Calculated properties

When CsZnGaF6 (P312) is calculated with SevenNet-l3i5 (machine-learned potential), the cell volume per atom is 18.3 Å³/atom. We ran HSE06+D3 on monoclinic C6Cl2N2S4 (P21/c, No. 14) ((001)-plane biaxial strain: +1.2%) and found that its cell volume per atom is 18.2 Å³/atom. In experiments on unstrained C6Cl2N2S4 (P21/c), the volume is 16.90 Å³/atom (293 K, diffraction). When trigonal MgCu5S5Se (P3m1, No. 156) is calculated with DFT-PBEsol, the cell volume per atom is 18.1 Å³/atom. We ran DFT (LDA) on trigonal HgAlSCl (P3m1, No. 156) and found that its cell volume per atom is 23.8 Å³/atom. When tetragonal In2Ge3O2 (P-421m, No. 113) is calculated with DFT-r2SCAN, the cell volume per atom is 21.0 Å³/atom. When rhombohedral LiSr3OsO6 (R-3c, No. 167) is calculated with DFT-r2SCAN, the cell volume per atom is 13.6 Å³/atom. When tetragonal CoMnCrO4 (P4122, No. 91) is calculated with r2SCAN+U, the cell volume per atom is 10.6 Å³/atom. When tetragonal Y2Pt4Al3Si (P-4m2, No. 115) is calculated with DFT-r2SCAN, the cell volume per atom is 17.9 Å³/atom.